According to r²SCAN, Fe2NiIr (space group No. 65) has a ħω_p of 3.67 eV, a square root of the mean-square Fermi velocity of 3.20 ×10⁵ m/s, an electrical resistivity times electron MFP of 12.8 ×10⁻¹⁶ Ω m², a ħω_p,min of 2.77 eV, a max. plasma freq. of 4.15 eV and a resistivity × MFP along the best axis of 10.3 ×10⁻¹⁶ Ω m².
According to r²SCAN, Ca3Ni8Cu (space group R-3m) has a nearest-neighbour spacing d(Ni–Ni) of 2.38 Å, a Ni–Cu nearest-neighbor distance of 2.54 Å and a Ca–Ni nearest-neighbor distance of 2.86 Å.
According to r²SCAN, VMoPd4 (space group No. 47) has a compression modulus of 208 GPa.
At the r²SCAN level, PbPuV2O8 (space group No. 12) shows a net spin moment of 0.33 Bohr magnetons per atom.
At the r²SCAN level, Rb2Dy4Cu4S9 (space group C2/m) (remark: 4f levels left out) shows a hull distance of 0.0 meV/atom and a volumetric mass density of 5.51 g/cm3.
At the optB88-vdW level, CrAu4 (space group No. 12) shows an average DOS within approximately ±0.4 eV of the Fermi level of 0.465 states/eV per atom and a largest local spin magnetic moment μ_spin of 3.539 μB. When CrAu4 (Au4X structure, I4/m) is measured, the ordered moment is 3.2 μB (for Cr, literature magnetic measurement).
According to r²SCAN, the (100) surface plane of Cu2InAlS4 (space group No. 121) (terminated by 2 S, with Cu2InAl beneath, from the bulk band edges) has an E_vac − E_VBM of 4.69 eV.
According to r²SCAN, nickel digermanide (NiGe2) (space group No. 12) has a number of 3d electrons per nickel atom in filled states of 8.9, an occupied Ni 3d band center relative to the Fermi level of -2.69 eV, a number of 4s electrons per germanium atom in filled states of 1.5, an occupied Ge 4s band center relative to the Fermi level of -8.71 eV, a number of 4p electrons per germanium atom in filled states of 2.6 and an occupied Ge 4p band center relative to the Fermi level of -4.48 eV.